compound  space group  system  functional  remark  net magnetic moment μ [μB per atom]  lab value
Na4IrO4  I4/m  -  DFT (r2SCAN)  -  0.0  -
Na2RuCl6  R-3, #148  -  DFT (LDA)  -  0.2  -
Er2SbO2  I4/mmm, #139  on the lattice of La2SbO2  hybrid DFT (HSE06)  -  1.2  -
Co4Zn  I4/m  at 16 GPa  DFT (LDA)  -  1.1  -
Ta3VRu  C2/m, #12  -  DFT (r2SCAN)  -  0.0  -
Ru2Co3Pd2  C2/m, #12  on the lattice of Fe2Co3Pd2  DFT-PBEsol  -  0.6  -
La5IrGe2  Pbam, #55  -  DFT (r2SCAN)  -  0.1  -
Fe3IrSi4  R3, #146  -  DFT (LDA)  -  0.1  -
yavapaiite-type BaGe(PO4)2  -  -  DFT (r2SCAN)  -  0.0  -
Ti2Ta2AlC3 MAX phase  -  -  DFT (r2SCAN)  -  0.0  -
Ti6GaSb  Pm-3, #200  -  DFT (r2SCAN)  -  0.0  -
K8BaMg16Ga6F48  Fm-3m  -  DFT (r2SCAN)  -  0.0  -
CrPd2Ni3P3  Amm2, #38  -  hybrid DFT (HSE06)  -  0.2  -
Co2PdCu2  C2/m, #12  spins up-up-down  DFT (LDA)  -  0.3  -
BiTiSbO6  P312  -  r²SCAN+rVV10  -  0.0  -
Al2(CN2)3  R-3c  -  r²SCAN+rVV10  -  0.0  -
MnBr2·4H2O  P21/c  -  r²SCAN+U+rVV10  -  0.0  -
orthorhombic perovskite YGaO3  -  -  DFT (r2SCAN)  -  0.0  -
Ga2CrO5  C2/m, #12  -  r²SCAN+U+rVV10  the magnetic order is undecided  0.2  -
HfTaCoSi2  I-4m2, #119  -  MS0  -  0.4  -
Ba2FePbO6  Fm-3m, #225  -  hybrid DFT (HSE06)  not the ground state  0.4  -
cubic perovskite SrFeO3  Pm-3m  +3% biaxial strain in the (110) plane, other dimensions held  DFT-PBEsol  -  0.7  unstrained SrFeO3 (Pm-3m): saturation moment per atom = 0.7 μB (in a saturating field, 4 K, pulsed-field magnetization along [111])
ReRuOsB6  Ama2, #40  -  hybrid DFT (HSE06)  -  0.0  -
Fe2Co2NiAl  P-3m1, #164  -  DFT (r2SCAN)  -  1.7  -
Li3NiO2  P42/mnm  -  LDA+SOC  -  0.2  -
Sr2ScRhO6  Fm-3m, #225  -  DFT (r2SCAN)  -  0.2  -
Ba(VO)2(PO4)2  P21/c, #14  -  r²SCAN+U  -  0.0  -
K3TlCe3S8  R-3m, #166  -  r²SCAN+rVV10  -  0.0  -
Li2MoF6  P312  -0.5% biaxial strain in the (0001) plane  DFT (r2SCAN)  -  0.2  -
Sc2Mg  Cmcm, #63  -  DFT (r2SCAN)  -  0.3  -
BaYAgTe3  Cmcm  -  r²SCAN+rVV10  -  0.0  -
orthorhombic SiAs2  -  -  r²SCAN+D4  -  0.0  -